Within r2SCAN, SrAl2Sb2O7 [R32] is found to have an in-plane electron effective mass m*ab of 0.59 m₀.
Within r2SCAN+U, ZnNiP2O7 [P-1] is found to have an incompressibility of 119 GPa.
CsNaTlSb [R3m] was studied in r2SCAN, where its r²SCAN bandgap excluding SOC equals 0.92 eV.
β-lead dioxide [P42/mnm] was studied in rSCAN, where its mean atomic volume equals 14 Å^3/atom. As measured, it has a volume of 13.88 Å³/atom (diffraction).
Within r2SCAN+rVV10, BaCaTe2 [R-3m] (calculated at 600 K) is found to have a phonon frequency below which 50% of the heat is carried of 47 cm^-1 and a phonon frequency below which 90% of the heat is carried of 89 cm^-1.
Within r2SCAN, SrLa2Mg [Immm] is found to have a number of electrons in occupied 5d states per La atom of 2.7, an EF-referenced center of mass of the occupied La 5d partial DOS of -0.72 eV, a number of electrons in occupied 4f states per La atom of 0.1 and an EF-referenced center of mass of the occupied La 4f partial DOS of -0.47 eV.
CdMn2Br6 [P-31m] was studied in r2SCAN+U+rVV10, where its bulk-to-shear modulus ratio equals 1.96, its longitudinal sound velocity equals 2.79 km s⁻¹, its transverse sound velocity equals 1.53 km s⁻¹, its mean sound speed equals 1.71 km s⁻¹, its Debye temperature θD equals 169 K and its κ_min equals 0.36 W/(m·K).
KCd2AtO6 [R3] was studied in r2SCAN, where its mean atomic volume equals 15 Å^3/atom.
Cs3Ba2NpO6 [C2/m] was studied in r2SCAN, where its CBM effective mass equals 3.50 m₀.
Fr3YLu2S6 [C2/m] (pressurized to 2 GPa) was studied in PBEsol (remark: doubtful), where its CBM effective mass equals 0.40 m₀.
Ba6Hf4ReTcO18 [P2/m] was studied in r2SCAN, where its D_calc equals 8.28 g/cc, its formation energy with respect to competing phases equals 7 meV atom⁻¹ and its cohesive energy equals 6.64 eV/atom.
Within DD-RSH-CAM, as a correction to r2SCAN+rVV10, the Cd4AuAl(BF4)4F12 (001) surface [P-1] is found to have a surface DD-RSH-CAM ionization potential of 15.01 eV and a depth of the DD-RSH-CAM conduction band minimum below the vacuum level of 8.12 eV.
Y4SnGe2 [I-42d] was studied in r2SCAN, where its single-crystal elastic constant C11 equals 139 GPa, its single-crystal elastic constant C12 equals 29.7 GPa, its single-crystal elastic constant C13 equals 30.3 GPa, its single-crystal elastic constant C33 equals 152 GPa, its single-crystal elastic constant C44 equals 36.5 GPa and its single-crystal elastic constant C66 equals 29.5 GPa.
Within r2SCAN+rVV10, ZrTe2 (0001)/TlF (001) (remark: this method failed a lab check: work of separation) is found to have a work of interfacial separation of 0.273 J/m^2.
Within r2SCAN, TiPd4Al [C2/m] is found to have a single-crystal elastic constant C44 of 74.4 GPa, a single-crystal elastic constant C55 of 54.5 GPa, a single-crystal elastic constant C66 of 81.4 GPa, a single-crystal elastic constant C15 of -29.6 GPa, a single-crystal elastic constant C25 of -7.9 GPa and a single-crystal elastic constant C35 of 27.6 GPa.
Within r2SCAN, Ca5Pd6Si6 [Im-3m] is found to have an average Bader volume per Ca atom of 13.7 Å³, an average Bader volume per Pd atom of 20.9 Å³ and an average Bader volume per Si atom of 22.1 Å³.
Within r2SCAN, Ti6CoTe2 [P-62m] is found to have an E_form of -0.5 eV/atom.
potassium octafluorotantalate (K3TaF8) [P63mc] was studied in r2SCAN, where its energy separation between the two highest valence bands equals 0.42 eV.
HfSi on AlSb(001) was studied in r2SCAN, where its interface energy equals 1.34 J/m^2.
Ba4Mn2O7 [Cmce] was studied in r2SCAN+U, where its mean atomic volume equals 16 Å^3/atom.
Within r2SCAN+rVV10, Rb3KIn2Br6 [C2/m] is found to have an energy above the hull (EAH) of 40 meV atom⁻¹, a cohesive energy of 3.00 eV/atom and a D_calc of 3.69 g/cc.
C2H6Se2 [Fdd2] was studied in HSE06, where its calculated smallest direct gap equals 3.06 eV and its calculated Eg^SOC equals 3.06 eV.
Gd(SeO3)Cl [Pnma] was studied in r2SCAN, where its main component Vzz of the EFG tensor at Gd equals -10.8 ×10²¹ V/m², its quadrupole asymmetry parameter for gadolinium equals 0.50, its unsigned quadrupole coupling constant (QCC) of Gd equals 332 MHz, its max. NQR freq. (Gd) equals 173 MHz, its main component Vzz of the EFG tensor at Se equals -35.9 ×10²¹ V/m² and its quadrupole asymmetry parameter for selenium equals 0.16.
Cu2HgSnTe4 [I-42m] (+0.75% biaxial strain in the (001) plane) was studied in PET-MAD-S 1.6 (machine-learned potential), where its mean atomic volume equals 31 Å^3/atom.
Within r2SCAN, LaAgOTe [P4/nmm] (calculated at 300 K) is found to have a phononic part of the thermal conductivity for heat flow along the crystallographic a axis of 1.7 W/(m·K), a b-axis lattice thermal conductivity of 1.7 W/(m·K) and a c-axis lattice thermal conductivity of 0.68 W/(m·K).
Within r2SCAN, TiIn [Pmma] is found to have a main component Vzz of the EFG tensor at Ti of -2.11 ×10²¹ V/m², a quadrupole asymmetry parameter for titanium of 0.23, an unsigned quadrupole coupling constant (QCC) of Ti of 12.6 MHz, a max. NQR freq. (Ti) of 2.69 MHz, a main component Vzz of the EFG tensor at In of -5.08 ×10²¹ V/m² and a quadrupole asymmetry parameter for indium of 0.60.
Within r2SCAN, KHg2AlTe4 [I222] is found to have an E_form of -0.6 eV/atom.
In2GaAlSe6 [C2/c] was studied in r2SCAN+rVV10, where its me* (16° from a*) equals 0.29 m₀, its electron effective mass at 16° from the c axis equals 0.31 m₀ and its me* along b equals 0.34 m₀.
Within r2SCAN+rVV10, LiAgCaI4 [Imma] is found to have a calculated E_gap of 3.0 eV.
Within r2SCAN, Sr3Pt4Ga7 [C2/m] is found to have a number of electrons in occupied 5d states per Pt atom of 9.1, an EF-referenced center of mass of the occupied Pt 5d partial DOS of -3.42 eV, a number of electrons in occupied 4s states per Ga atom of 1.3, an EF-referenced center of mass of the occupied Ga 4s partial DOS of -6.29 eV, a number of electrons in occupied 4p states per Ga atom of 2.2 and an EF-referenced center of mass of the occupied Ga 4p partial DOS of -3.17 eV.
Within r2SCAN+rVV10 with HSE06 band edges, V_S in barium hexathiohypodiphosphate (Ba2P2S6) [P21/c] (4e site at (0.31, 0.53, 0.25), most favorable growth conditions for the defect) (remark: further charges may be stable) is found to have a defect formation energy at mid-gap of 0.58 eV.
Within rVV10, ScOs2 [P63/mmc] is found to have a magnetic moment per atom of 0.0 μB per atom.